formula, space group, case, theory, remark, result, expt.
CrIr3, "P6_3/mmc, no. 194", +0.75% strain applied along the [0001] axis, r2SCAN, -, N(E) within ~0.2 eV of EF 0.681 states/eV per atom; spin polarisation near the Fermi level 37.93 %; highest spin magnetic moment among all atomic sites 2.030 Bohr magnetons, -
ordered AlAs0.5Sb0.5, "R-3m, no. 166", -, r2SCAN, -, N(E) within ~0.2 eV of EF 0.346 states/eV per atom; Fermi-surface average of vF 8.640 10⁵ m/s, -
A15 V3Pb, Pm-3n, -, HISS, -, N(E) within ~0.2 eV of EF 0.572 states/eV per atom, -
ordered NbAs0.25P0.75, "C2, no. 5", -1.5% (001) biaxial strain, HSE06, -, N(E) within ~0.2 eV of EF 0.075 states/eV per atom; strain energy per atom 10.79 meV per atom; mean in-plane stress σ∥ (positive = tensile) -7.466 GPa, -
TaIrRh, "P6_3/mmc, no. 194", -, HSE06, -, N(E) within ~0.2 eV of EF 0.526 states/eV per atom, -
VMnAl2, "P4/mmm, no. 123", +1.5% (001) biaxial strain, HSE06, -, N(E) within ~0.2 eV of EF 0.440 states/eV per atom; spin polarisation near the Fermi level -40.00 %; highest spin magnetic moment among all atomic sites 3.318 Bohr magnetons, -
Mo2TiSe6, "P-31m, no. 162", same cell size and shape as Zr2TiSe6, LDA, -, N(E) within ~0.2 eV of EF 0.941 states/eV per atom; spin polarisation near the Fermi level -4.79 %; highest spin magnetic moment among all atomic sites 0.219 Bohr magnetons, -
CaCdSe2, "P4/mmm, no. 123", -, MS2, -, N(E) within ~0.2 eV of EF 0.122 states/eV per atom, -
Hf2NbSi, "P4/mmm, no. 123", -, HISS, -, N(E) within ~0.2 eV of EF 0.504 states/eV per atom; Fermi-surface average of vF 4.479 10⁵ m/s, -
Ti3ReNi2, "P4/mmm, no. 123", -, vdW-DF-cx, -, N(E) within ~0.2 eV of EF 1.064 states/eV per atom, -
Ge3Pb6C, "R3m, no. 160", -, r²SCAN+SOC, -, N(E) within ~0.2 eV of EF 0.221 states/eV per atom, -
γ-nickel, -, +1.5% (110) biaxial strain, PBEsol, -, N(E) within ~0.2 eV of EF 1.716 states/eV per atom; Fermi-surface average of vF 2.748 10⁵ m/s; spin polarisation near the Fermi level -80.22 %; highest spin magnetic moment among all atomic sites 0.621 Bohr magnetons; magnetocrystalline anisotropy K per atom (K > 0 for an easy axis) 0.028 meV per atom; uniaxial magnetocrystalline anisotropy constant Ku (positive for easy axis) 0.426 MJ/m³, "unstrained Ni (Fm-3m): ordered moment = 0.6 μB (for Ni, reduced to saturation at 0 K), magnetic anisotropy constant = -0.0057 MJ/m³ (298 K)"
HfZrS3Te, "P3m1, no. 156", -0.75% (0001) biaxial strain, HSE06+D3(BJ), -, N(E) within ~0.2 eV of EF 0.166 states/eV per atom; strain energy per atom 1.307 meV per atom; mean in-plane stress σ∥ (positive = tensile) -1.233 GPa, -
TiPt5, "Cmmm, no. 65", -, PBEsol, -, N(E) within ~0.2 eV of EF 0.812 states/eV per atom; isotropic shear modulus μ (Hill approximation) 104.8 GPa; E_Hill 278.3 GPa; Poisson's ratio (Voigt–Reuss–Hill average) 0.328; vL (polycrystal) 4.639 km s⁻¹; aggregate shear-wave velocity VS 2.347 km s⁻¹, -
Zr2TaSe5Te, "Cm, no. 8", -, r²SCAN+D3(BJ)-ATM, -, N(E) within ~0.2 eV of EF 0.354 states/eV per atom, -
CuAuAgIn, "P4_2/mmc, no. 131", -, r²SCAN+SOC, -, N(E) within ~0.2 eV of EF 0.277 states/eV per atom, -
Zn4S2SeTe, "P4mm, no. 99", -, AM05, -, N(E) within ~0.2 eV of EF 0.111 states/eV per atom, -
trimanganese silicide, "Pm-3m, no. 221", -, LDA, -, N(E) within ~0.2 eV of EF 1.128 states/eV per atom; Fermi-surface average of vF 2.296 10⁵ m/s; spin polarisation near the Fermi level 47.90 %; highest spin magnetic moment among all atomic sites 1.405 Bohr magnetons, "Mn3Si (D0_3, Fm-3m): ordered moment = 1.72 μB (for Mn, 4.2 K, C site)"
ordered PdIn0.75Al0.25, "P4/mmm, no. 123", "(110) face, thickness t = 4.4 Å", PBEsol, doubtful, N(E) within ~0.2 eV of EF 0.447 states/eV per atom, -
Sr2YLaIr, "P4/mmm, no. 123", -, BLYP, -, N(E) within ~0.2 eV of EF 1.090 states/eV per atom, -
ScPdCu, "Cmcm, no. 63", -, TASK, -, N(E) within ~0.2 eV of EF 0.609 states/eV per atom, -
ordered In0.5Ga0.5Bi, "Pmm2, no. 25", same cell size and shape as InGaSb2, PBEsol, -, N(E) within ~0.2 eV of EF 0.404 states/eV per atom; Fermi-surface average of vF 10.05 10⁵ m/s, -
MgAl2Si2, "P-3m1, no. 164", -, sX-LDA, -, N(E) within ~0.2 eV of EF 0.160 states/eV per atom, -
U2Hf, "P6/mmm, no. 191", -, MS1, -, N(E) within ~0.2 eV of EF 1.695 states/eV per atom; Fermi-surface average of vF 2.214 10⁵ m/s, -
FeGa2Si, "P6_3/mmc, no. 194", -1.2% (0001) biaxial strain, HSE06, -, N(E) within ~0.2 eV of EF 0.282 states/eV per atom; strain energy per atom 4.937 meV per atom; mean in-plane stress σ∥ (positive = tensile) -5.194 GPa, -
ZrTiCo2Cu2In2, "P-4m2, no. 115", +1.6% (110) biaxial strain, r2SCAN, -, N(E) within ~0.2 eV of EF 0.889 states/eV per atom; strain energy per atom 4.197 meV per atom; mean in-plane stress σ∥ (positive = tensile) 2.770 GPa, -
ZrTa5Pt2, "P-4m2, no. 115", same cell size and shape as TiTa5Pt2, HSE06, -, N(E) within ~0.2 eV of EF 0.480 states/eV per atom, -
Sc2TiZn3, "Cmmm, no. 65", -, HSE06, -, N(E) within ~0.2 eV of EF 0.435 states/eV per atom; spin polarisation near the Fermi level -13.66 %; highest spin magnetic moment among all atomic sites 1.173 Bohr magnetons, -
FeCuN, "P4/nmm, no. 129", pressure: 12 GPa, LDA, -, N(E) within ~0.2 eV of EF 1.052 states/eV per atom; spin polarisation near the Fermi level -43.31 %; highest spin magnetic moment among all atomic sites 1.759 Bohr magnetons, -
ZrNbVW, "F-43m, no. 216", same cell size and shape as TiNbVW, AM05, -, N(E) within ~0.2 eV of EF 1.361 states/eV per atom; Fermi-surface average of vF 4.568 10⁵ m/s, -
La3MgN, "P4/mmm, no. 123", -, PBEsol, -, N(E) within ~0.2 eV of EF 0.883 states/eV per atom; isotropic shear modulus μ (Hill approximation) 26.52 GPa; E_Hill 66.12 GPa; elastic stiffness c11 80.65 GPa; elastic stiffness c12 32.06 GPa; elastic stiffness c13 32.01 GPa, -
ScHf3O2S2, P3m1, -, optB86b-vdW, -, N(E) within ~0.2 eV of EF 0.586 states/eV per atom, -